At the DFT-r2SCAN level, YNi3Ga4 (P4/mmm) shows a volume of 15.6 Å3/atom.

At the DFT-HSE06 level, PbB2GeO6 (R-3) shows a volume of 11.1 Å3/atom.

At the DFT-r2SCAN level, Cu6Au (R-3m) shows a volume of 12.4 Å3/atom.

According to DFT-PBEsol, Ti2Ga3 (Cmcm) has a volume of 15.5 Å3/atom. Experiment gives Ti2Ga3 (P4/m) a volume of 15.84 Å³/atom (diffraction).

At the PET-OMAD-S (machine-learned potential) level, Ca5MgTe6 (P31m) (remark: doubtful) shows a volume of 37.3 Å3/atom.

According to DFT-r2SCAN, Zr2Co12B7 (P-6) has a volume of 9.4 Å3/atom.

According to r²SCAN+D3(BJ), TiZr2S2Se4 (C2/m) has a volume of 23.4 Å3/atom.

According to DFT-PBEsol, Sc3Ir2Cu (P4/mmm) has a volume of 16.4 Å3/atom.

At the DFT-r2SCAN level, YMo4N5 (P4/mmm) shows a volume of 11.8 Å3/atom.

According to GFN1-xTB (tight binding), Cu has a volume of 14.0 Å3/atom. As measured, it has a volume of 11.81 Å³/atom (diffraction).

According to DFT-r2SCAN, Cu2Mg3S4 (R-3m) has a volume of 16.4 Å3/atom.

At the PET-MAD-S 1.6 (machine-learned potential) level, BaSr4SnS6 (C2/m) shows a volume of 28.1 Å3/atom.